compound, space group, case, method, remark, result, expt.
P21/m ZrTe3(001) on Cmmm Ta5B6(010), -, -, r2SCAN+rVV10, -, shortest distance across 2.26 Å, -
IrRhCo8, P2/m, 1/1 superlattice, PET-OMat-S (machine-learned potential), -, volume 12 Å³ per atom, -
MgCd2STe2, Cm, -, HISS+SOC, -, calculated smallest direct gap 2.060 eV, -
CoNi4Ga5, P4/mmm, -, DFT (r2SCAN), -, absorption of a small sphere in water (400 to 700 nm) 21 μm²/μm³; absorption of a small sphere in water (700 to 1350 nm) 9.4 μm²/μm³, -
Heusler Co2ZrSn, Fm-3m, -, DFT (r2SCAN), -, net moment 0.5 μB per atom, saturation moment per atom = 0.4525 μB
monoclinic gallium oxide (100) deposited on cubic indium arsenide (100), -, -, r2SCAN+rVV10 with HSE06 band edges, -, valence offset (film less substrate) -3.15 eV; conduction offset (film less substrate) 0.72 eV, -
Ba2Sc2(B2O5)(BO3)2, C2/c, "(001) surface, ending in half a plane of Sc2O2 over O", DFT (r2SCAN), -, mean surface energy 0.98 J/m²; filled surface states above valence top 0.28 eV; mean tensile surface stress averaged over directions 0.0 N/m, -
BiTeO4, C2, "nitrogen at the oxygen position (NO), growth environment most conducive to this defect, lattice site 4c (0.1, 0.3, 0.36)", r2SCAN with HSE06 band edges, -, formation energy with Fermi level in mid gap 3.68 eV, -
Ba3ZnSb2O9, P-3m1, temperature: 600 K, DFT (r2SCAN), -, lattice thermal conductivity within one 100 nm grain (a) 1.9 W/(m K); lattice thermal conductivity within one 100 nm grain (b) 1.9 W/(m K); lattice thermal conductivity within one 100 nm grain (c) 1.6 W/(m K), -
W2V2Ge3Si5, P4mm, -, r2SCAN+rVV10, -, energy of formation -0.2 eV per atom, -
Mg2O4Ti, P4_122, "Sm-on-Mg substitution, 4c (0.25, 0.25, 0.38)", r2SCAN with HSE06 band edges, further charges may be stable, zero phonon line (hole capture at charge 0) 4.21 eV; relaxation energy (hole capture at charge 0) 0.97 eV; mean phonon energy (hole capture at charge 0) 74 meV; lower bound on the Huang Rhys factor (hole capture at charge 0) 13.2; classical barrier to nonradiative capture (hole capture at charge 0) 2.70 eV; emission peak if radiative (hole capture at charge 0) 3.24 eV, -
Pd5PtCu4, P4/mmm, -, DFT (r2SCAN), -, energy of formation -0.1 eV per atom, -